When chalcopyrite copper aluminum diselenide is calculated with DFT (r2SCAN), the crystallographic density Dx is 4.77 g/cm3, the decomposition energy (negative if stable) is -37 meV/atom and the cohesive energy per atom is 3.89 eV/atom. As measured, it has a density of 4.7 g/cm³ (chalcopyrite).
We ran DFT-PBEsol on cubic Laves phase Pt2Na and found that its V/N is 17.4 Å^3/atom. Measurements on it find a volume of 17.45 Å³/atom (diffraction).
We ran DFT (r2SCAN) on NaPF6 [Fm-3m] (+4.5% biaxial strain in the (001) plane) (remark: doubtful) and found that its V/N is 15.6 Å^3/atom. As measured, unstrained NaPF6 (Fm-3m) has a volume of 13.79 Å³/atom (diffraction).
We ran DFT-PBEsol on Li2O [Fm-3m] (-3% biaxial strain in the (001) plane) and found that its lowest zone-centre optic mode frequency (negative when imaginary) is 489.4 cm^-1, its average κL at room temperature is 28.76 W m⁻¹ K⁻¹, its lattice contribution to the thermal conductivity normal to the c axis at room temperature is 28.04 W m⁻¹ K⁻¹, its phonon thermal conductivity along the c-axis at room temperature is 30.20 W m⁻¹ K⁻¹ and its average κL at room temperature (isotopically pure) is 30.00 W m⁻¹ K⁻¹.
We ran DFT (r2SCAN) on ZnMo6Se8 [R-3] and found that its crystallographic density Dx is 6.82 g/cm3, its decomposition energy (negative if stable) is 65 meV/atom, its cohesive energy per atom is 4.27 eV/atom and its DOS at the Fermi level is 0.62 per eV per atom.
When a free-standing 2D crystal of Ga2TeSe [P3m1] (1L) is calculated with PBE+D3(BJ), the energy of cleavage is 0.31 J/m^2.
When PtCu [P-6m2] is calculated with BLYP, the V/N is 15.0 Å^3/atom.
We ran optB88-vdW on SrNi2Ge2 [I4/mmm] and found that its density of states within about 0.2 eV of the Fermi energy is 0.629 states/eV per atom.